Measurements on Zn4B6SeO12 (I-43m, 46 atoms per cell, 200 K, diffraction) yield a cell volume of 453.3 Å³.
Measurements on Al3Cu2 (P-3m1, Z = 1, powder) yield a cell volume of 74.38 Å³.
By experiment, one obtains for Ti2Co (Fd-3m, 24 atoms per cell, diffraction) a cell volume of 304.8 Å³.
By experiment, one obtains for Tm2V2O7 (cubic, Fd-3m, Z = 8) a cell volume of 987.3 Å³.
By experiment, one obtains for CePu4Co3 (I4/mcm, 32 atoms per cell, diffraction) a cell volume of 619.8 Å³.
Measurements on C4H6O (P21, 44 atoms per cell, 298 K, diffraction) yield a cell volume of 390.2 Å³.
Measurements on LaSeF (β, PbFCl type, P4/nmm, 6 atoms per cell) yield a cell volume of 122.9 Å³.
Measurements on LaNi5 (CaCu5 type, P6/mmm, Z = 1) yield a cell volume of 86.85 Å³.
By experiment, one obtains for ZnCO3 (smithsonite, R-3c, hexagonal axes, 30 atoms per cell) a cell volume of 280.6 Å³.
Measurements on Li4BH10N3 (I213, Z = 8, 293 K, diffraction) yield a cell volume of 1213 Å³.
Measurements on NdGa3Cu (I4mm, Z = 2, 293 K, diffraction) yield a cell volume of 183.9 Å³.
By experiment, one obtains for Rb2O (Fm-3m, Z = 4, diffraction) a cell volume of 306.2 Å³.